Computed values

At the r2SCAN+rVV10 shifted to the HSE06 gap level, monoclinic Cs₂NbBr₄F₂ [C2/m, #12] shows a refractive index at 589 nm (at 10° from a) of 1.70, a refractive index at 589 nm (along b) of 1.84 and a refractive index at 589 nm (nearly perpendicular to the ab plane) of 1.84.
According to r2SCAN+rVV10, monoclinic Ba₆RhO₂ [C2/m, #12] has a field gradient's asymmetry (Rh) of 0.81 and a field gradient's asymmetry (O) of 0.18.
According to PET-OMat-S (machine-learned potential), trigonal ZnO [P3m1, #156] (remark: without LO-TO splitting) has a top optical phonon of 520 cm-1. In the lab, ZnO (P63mc) shows a highest zone-centre phonon of 551.7 cm⁻¹ (single crystal, 10 K, inelastic neutron scattering).
At the DFT-r2SCAN level, SrAu4ZnIn [I-4m2] shows a plasma frequency of 5.44 eV, a rms Fermi velocity of 8.50 ×10⁵ m/s, a resistivity times mean free path of 15.4 ×10⁻¹⁶ Ω m², a lowest plasma frequency of 5.36 eV, a highest plasma frequency of 5.61 eV and a resistivity times mean free path along best axis of 15.1 ×10⁻¹⁶ Ω m².